Simulation summary

| Crystal | Symmetry | Case | Functional | Remark | Result | observed |
|---|---|---|---|---|---|---|
| CsTl2F7 | Cmmm | - | r²SCAN | - | energy offset between the first and second valence bands 0.00 eV | - |
| CaPdGa | Pbcm | - | r²SCAN | - | electric field gradient Vzz at Ca -2.15 ×10²¹ V/m²; ηQ(Ca) 0.57; magnitude of the Ca quadrupole coupling constant 2.12 MHz; highest pure quadrupole resonance frequency of calcium 0.439 MHz; electric field gradient Vzz at Pd 9.34 ×10²¹ V/m²; ηQ(Pd) 0.23 | - |
| AgNi2VS4 | P-42m | - | DFT-LDA | doubtful: it includes the strain energy of another functional's geometry | E_form -0.6 eV atom⁻¹ | - |
| SmOCl | P4/nmm | - | r²SCAN | - | modulus of rigidity (G) 41.0 GPa; modulus of elasticity in tension 106 GPa; lateral contraction ratio ν 0.29; density 6.26 g/cm^3; bulk modulus 83.5 GPa; universal anisotropic index 0.69 | - |
| monolayer MoTe2 on HfSiS | - | - | r²SCAN+rVV10 | - | work of adhesion W_adh for rigid separation 0.307 J/m2; equilibrium interlayer distance deq 3.51 angstrom; work function Φ of the contact 4.73 eV; vacuum-level shift ΔE_vac upon sheet adsorption -0.0175 eV | - |
| Zr6CuSn2 | P-62m | - | r²SCAN+rVV10 | - | volume 22 Å^3/atom | - |
| Sc2Ni4P3 | P-62m | - | r²SCAN | - | E_form -1.1 eV atom⁻¹ | - |
| Al2SbAs | I-42d | Sb on Al's site | DD-RSH-CAM | - | (2+/+) thermodynamic transition level above the valence band edge 0.76 eV; (2+/+) thermodynamic transition level below the conduction band edge 1.15 eV | - |
| Mn3Hf on amorphous SiO2 | - | - | r²SCAN with HSE06 band edges | a learned potential made the glass; doubtful | ΦBp 5.283 eV | - |
| PtP2S6 | C2 | holes | r²SCAN+SOC | The undoped crystal's own electrons and holes change the coefficient by 10 μV/K or more up to 10¹⁸ per cm³ at 900 K, and the second set's often at heavier doping and lower temperature too. Those values hang on the gap, and on giving electrons and holes the same relaxation time. r2SCAN usually makes a gap too narrow. HSE06 gives these bands a gap of 1.85 eV | thermopower at 900 K for a doping level of 1e+18 cm⁻³ 587 μV K⁻¹; thermopower at 900 K for a doping level of 1e+19 cm⁻³ 582 μV K⁻¹; thermopower at 900 K for a doping level of 1e+20 cm⁻³ 388 μV K⁻¹; thermopower at 900 K for a doping level of 1e+21 cm⁻³ 205 μV K⁻¹ | - |
| K2MnU3O11 | R-3c | - | r²SCAN+U | without LO-TO splitting | maximum zone-center phonon frequency (no LO-TO splitting) 815 cm-1 | - |
| Ba3In2O5Cl2 | I4/mmm | - | r²SCAN+rVV10 | - | CBM effective mass 0.34 m0 | - |
| ZrBi | Cmcm | - | r²SCAN | - | volume 25 Å^3/atom | volume = 24.80 Å³/atom (293 K, diffraction) |
| ZrMo2Si6 | C222 | - | PET-MAD-S 1.6 (machine-learned potential) | without LO-TO splitting | maximum zone-center phonon frequency (no LO-TO splitting) 415 cm-1 | - |
| chalcopyrite MgGeP2(110)/tetragonal AgGaS2(110) interface | - | - | HSE | not checked against measurements | hole barrier from MgGeP2 into AgGaS2 0.43 eV; electron barrier from AgGaS2 into MgGeP2 0.23 eV | - |
| Li4Mn3Cr(PO4)4 | Pm | - | r²SCAN+U | - | ⟨q_Bader⟩(Li) 0.91 e; ⟨q_Bader⟩(Mn) 1.60 e; ⟨q_Bader⟩(Cr) 1.55 e; ⟨q_Bader⟩(P) 3.86 e; ⟨q_Bader⟩(O) -1.59 e | - |
| Sr3WO6 | R-3 | nitrogen-on-oxygen substitution, Wyckoff site 18f, x = 0.03, y = 0.17, z = 0.9 | r²SCAN with HSE06 band edges | further charges may be stable | zero-phonon line for electron capture in charge state 0 2.91 eV; Franck–Condon shift for electron capture at charge 0 1.32 eV; average phonon energy for electron capture in charge state 0 54 meV; lower-bound Huang-Rhys factor for capture of an electron by the defect with charge 0 24.3; classical energy barrier to non-radiative electron capture by the defect in charge state 0 0.48 eV; PL peak position for radiative electron capture by the 0 charge state 1.59 eV | - |
| SrMnGe | P4/nmm | calculated at 600 K | r²SCAN+rVV10 | - | cubic force at classical thermal amplitudes (% of harmonic) 26; four-phonon percentage of the total scattering rate of heat-carrying phonons 14; coherence contribution to lattice thermal conductivity in percent 4 | - |
| HoFe2Ge2 | I4/mmm | - | r²SCAN | - | real permittivity ε′ at 633 nm -0.84; imaginary dielectric function ε2(633 nm) 16 | - |
| Ta6RhPd | Pm-3 | - | r²SCAN | - | lightness (L*) 84; CIE a* -1; b* (CIELAB color) -3; chroma in the CIE L*a*b* colour space 3 | - |
| CuGa2PSe2 | I-4m2 | - | HISS | - | theoretical minimum direct band gap 1.746 eV | - |
| Al4N3P | Cm | - | HSE | - | CBM effective mass 0.28 m0 | - |
| La2Ir2Ga | Immm | - | r²SCAN | - | electric field gradient Vzz at La 8.11 ×10²¹ V/m²; ηQ(La) 0.94; magnitude of the La quadrupole coupling constant 40.4 MHz; highest pure quadrupole resonance frequency of lanthanum 7.84 MHz; electric field gradient Vzz at Ga 10.7 ×10²¹ V/m²; ηQ(Ga) 0.37 | - |
| MnTiO4 | P21/c | - | r²SCAN+U and HSE06 | - | electronic dielectric constant 7.17; ionic dielectric constant 42.4; index of refraction 2.68; double refraction 0.208; R (below Eg) 0.208; electronic dipole polarizability 9.51 Å³ per formula unit | - |
| Sc5Co4Rh | P4/mmm | - | r²SCAN | - | abs. cross section per particle volume (small sphere in water, 400–700 nm) 14 μm²/μm³; abs. cross section per particle volume (small sphere in water, 700–1350 nm) 5.9 μm²/μm³ | - |
| YV2Ru3 | P4/mmm | at p = 9 GPa | MACE-MPA-0 (machine-learned potential) | - | volume 15 Å^3/atom | - |
| Sc2TiAl6(116) slab | I41/amd | - | r²SCAN | - | surface energy per unit area 1.5 J/m2 | - |
| PtAl8 | I4/mmm | neutral aluminum vacancy (next to 11 Al and 1 Pt), cell size N_atoms = 27 | HSE | - | DOS within ~0.4 eV of EF 0.349 states/eV per atom | - |
| CsYVBr6 | P312 | - | r²SCAN+U+rVV10 | - | electric field gradient Vzz at Cs -6.23 ×10²¹ V/m²; ηQ(Cs) 0.00; magnitude of the Cs quadrupole coupling constant 0.516 MHz; highest pure quadrupole resonance frequency of cesium 0.111 MHz; electric field gradient Vzz at Y 0.69 ×10²¹ V/m²; ηQ(Y) 0.00 | - |
| K4CePu3S8 | R-3m | - | r²SCAN+rVV10 | - | density-of-states mass of conduction electrons 14 m0; effective density of states in the conduction band at 300 K 1.3e+21 cm^-3; energy distance to the next-lowest conduction band with the same spin orientation 0.00 eV; ΔE from CBM to opposite-spin CBM 0.84 eV; valence band DOS mass 14 m0; NV (300 K) 1.3e+21 cm^-3 | - |
| Y3CoNi2 | P4/mmm | - | r²SCAN | - | modulus of rigidity (G) 44.6 GPa; modulus of elasticity in tension 114 GPa; lateral contraction ratio ν 0.27; density 6.37 g/cm^3; bulk modulus 84.0 GPa; universal anisotropic index 0.24 | - |
| post-titanite CaGe2O5 | - | tin-on-calcium substitution, 1 out of 4 | HSE | - | theoretical largest eigenvalue gap in the neighborhood of the Fermi level 1.992 eV; theoretical E_gap (HOMO-LUMO) 1.992 eV | - |